Calculated properties

compound  space group  functional  result  observed
orthorhombic SrAu₃In₃  Pmmn, #59  DFT (r2SCAN)  relative increase in electrical resistivity with temperature at 300 K 0.34 % per K; resistivity ρ at T = 77 K 4.9 uOhm cm; resistivity of a 8 nm nanowire along the most favorable of the three axes at 300 K 33 uOhm cm; current-weighted average electron MFP ⟨ℓ⟩ at 300 K 8.6 nm; transport relaxation time τtr (Drude model, 300 K) 9.6 fs; electronic thermal conductivity κe at 300 K estimated using the Wiedemann-Franz law 33 W/m-K  -
orthorhombic SrCu₂SiSe₄  I222, #23  DFT (r2SCAN)  r2SCAN gap without SOC 0.65 eV  -
orthorhombic BaNd₂CoO₅  Immm, #71  OFR2  magnetic moment per atom 0.9 Bohr magnetons per atom  -
Heusler Ni2HfAl  Fm-3m  optB86b-vdW  ΔEf -0.6 eV/atom  formation enthalpy = -232.8 kJ/mol (high-temperature direct synthesis calorimetry)